| compound | space group | system | theory | remark | result | observed |
|---|---|---|---|---|---|---|
| V3Co2 | P4/mmm, #123 | with the lattice vectors of V3Ru2 | r2SCAN | - | density of states N(E) averaged over approximately EF ± 0.2 eV 0.706 states/eV per atom; DOS spin polarization near EF 44.44 %; maximum spin magnetic moment on a single atom 1.586 Bohr magnetons | - |
| Sr2Pd4GeP3 | P-4m2, #115 | - | r2SCAN | - | reflectance at 450 nm 33 %; reflectance at 550 nm 59 %; reflectance at 633 nm 64 %; reflectance at 650 nm 64 % | - |
| CuPN2 | I-42d | - | r2SCAN | doubtful: two programs disagree under PBEsol | average lattice thermal conductivity at 300 K 16.39 W/mK; κL perpendicular to c at 300 K 15.25 W/mK; average lattice thermal conductivity of the isotopically pure crystal at 300 K 16.45 W/mK | - |
| BiSbSeTe2 | P2/m | - | rVV10 | - | V/N 33.1 Å³ per atom | - |
| K4Ta2S11 | P-1, #2 | - | r2SCAN+rVV10 | - | C24 -5.7 GPa; C25 -2.5 GPa; C26 6.7 GPa; C34 0.9 GPa; C35 -1.7 GPa; C36 4.2 GPa | - |
| SiSe9 glass | - | - | r2SCAN+rVV10 | a learned potential made the glass | mean Born charge of Se -0.25 e; mean Born charge of Si 2.27 e | - |
| MgSiAs2(001) [I-42d]/AlInP2(001) [P-4m2] [zincblende (100)] stack, coincidence cell 3 | - | - | r2SCAN+rVV10 | - | minimum distance across the interface 2.27 Å | - |
| Sr3YbRhO6 | R-3c, #167 | - | HSE06 | - | calculated direct gap Eg^dir 3.64 eV | - |
| BaRh2Ga3 | Cmcm, #63 | - | r2SCAN | - | bare plasma frequency ωpl 3.30 eV; rms electron group velocity at EF 4.53 ×10⁵ m/s; ρ0λ product 21.7 ×10⁻¹⁶ Ω m²; minimum plasma frequency 3.24 eV; maximum plasma energy ħω_p 3.34 eV; best-axis ρλ 21.5 ×10⁻¹⁶ Ω m² | - |
| ZrAuAl | P-6m2, #187 | - | PBEsol | - | density of states N(E) averaged over approximately EF ± 0.2 eV 0.632 states/eV per atom; Fermi velocity averaged over the Fermi surface 3.982 10⁵ m/s; GH 69.39 GPa; Hill-averaged Young's modulus 178.2 GPa; elastic constant C11 261.3 GPa; elastic constant C12 104.7 GPa | - |
| LaZrAu2Ga2 | P-6m2 | - | r2SCAN | - | size of the spin moment per zirconium atom with spin-orbit interaction included 0.18 Bohr magnetons; net spin magnetisation including spin-orbit coupling 0.59 μB per formula unit | - |
| 1T-SnSe2 | P-3m1 | temperature: 300, carriers: holes, doping: 20 | r2SCAN's bands with HSE06's correction to the gap (with spin-orbit coupling) | - | calculated energy gap including spin-orbit interaction 0.97 eV | band gap 1.0 eV (1T layered hexagonal (trigonal), optical absorption) |
| YAg5Ga7 | Imm2, #44 | - | r2SCAN | - | N_4d(EF) of Y in states/(eV·Y atom) 0.59; N_4d(EF) of Ag in states/(eV·Ag atom) 0.055; N_4s(EF) of Ga in states/(eV·Ga atom) 0.082; N_4p(EF) of Ga in states/(eV·Ga atom) 0.24 | - |
| Mn3Al2SiO10(OH)2 | Pm, #6 | - | r2SCAN+rVV10 | - | formation energy from the elements -2.36 eV per atom | - |
| anatase TiO2 | - | Fe_{i} | r2SCAN with HSE06 band edges | further charges may be stable | transition level (4+/3+) above Ev 1.71 eV; transition level (4+/3+) below Ec 1.93 eV; triple donor level (3+/2+) above Ev 2.55 eV; double donor level (2+/+) above Ev 3.11 eV | - |
| GaAl2P3 | Cc, #9 | - | r2SCAN | signs depend on the cell's orientation | r33^el 1.76 pm/V; r62^el 1.21 pm/V; r21^el 1.21 pm/V; r11^el -1.20 pm/V; r42^el -0.85 pm/V; r51^el -0.85 pm/V | - |
| Mn3Sb2O4I4 | Cmce, #64 | - | r2SCAN+U+rVV10 | - | electron effective mass along the a axis 0.84 m0; electron effective mass along the c axis 2.7 m0; electron effective mass along b 21 m0 | - |
| Pd3AuB | Amm2, #38 | - | r2SCAN | - | elastic shear modulus 26.8 GPa; elastic modulus 76.4 GPa; Poisson coefficient 0.42; ρ_calc 12.3 g/cm³; hydrostatic bulk modulus 168 GPa; universal anisotropy index (5G_V/GR + KV/KR − 6) 1.6 | - |
| Ag2ZnScF7 | Imm2 | - | r2SCAN | - | formation energy from the elements -2.67 eV per atom | - |
| Sc2WOs4IrB2 | P4/mbm, #127 | - | PBEsol | - | calculated electronic band gap 0.00 eV | - |
| Mg(IO3)Cl | Cmce | - | r2SCAN+rVV10 | - | formation energy from the elements -1.37 eV per atom | - |
| BiSeBr | P6_3mc, #186 | +1.5% isotropic strain within the (0001) plane | PET-MAD-S 1.6+D3(BJ) (machine-learned potential) | without LO-TO splitting | highest optical phonon frequency at Γ 184 cm-1 | BiSeBr (Pnma): highest zone-centre phonon 180 cm⁻¹ (film, Raman) |
| Ba4Sb2SiSe11 | Cmc21 | - | r2SCAN+rVV10 | - | hydrostatic pressure coefficient of the energy gap -47.0 meV/GPa; calculated dE_g/d ln V 1.59 eV; calculated direct-gap volume deformation potential aV 0.98 eV; hydrostatic bulk modulus 33.9 GPa | - |
| InGa4P2Sb3 | R3m, #160 | neutral V_{Sb} (site 1 of 3), cell size N_atoms = 30 | PBEsol | - | mean outward NN displacement Δr around the defect -0.555 Å; maximum atomic displacement in the host lattice 1.202 Å | - |